GGA-PBE gives AgCd in Pm-3m an atomic volume of 19.3 A^3/atom. When AgCd (Pm-3m) is measured, the volume is 18.46 Å³/atom (diffraction).

r2SCAN+U gives Li₄Co₃Ti₂O₉ (lithium cobalt titanium oxide) in C2/m, no. 12 an atomic volume of 9.0 A^3/atom.

GGA-PBEsol gives LuScSiGeO₇ in P1, no. 1 an atomic volume of 12.4 A^3/atom.

GGA-PBE predicts that Li₂LaSb (lithium lanthanum antimonide) in Fm-3m, no. 225 has an atomic volume of 21.1 A^3/atom.

r²SCAN gives YNi in Cmcm an atomic volume of 20.1 A^3/atom. In the lab, YNi (Pnma) shows a volume of 20.34 Å³/atom (diffraction).

GGA-PBEsol gives SnSi₅ (tin silicide) in I-4m2, no. 119 (under biaxial strain of +1.5% in the (001) plane) an atomic volume of 22.5 A^3/atom.

GGA-PBE predicts that Cs₃RbPd₂Bi₂As₂ in Amm2, no. 38 has an atomic volume of 38.9 A^3/atom.

MACE-MPA-0 (machine-learned potential) gives CoNiGeSi in P21/m an atomic volume of 12.6 A^3/atom.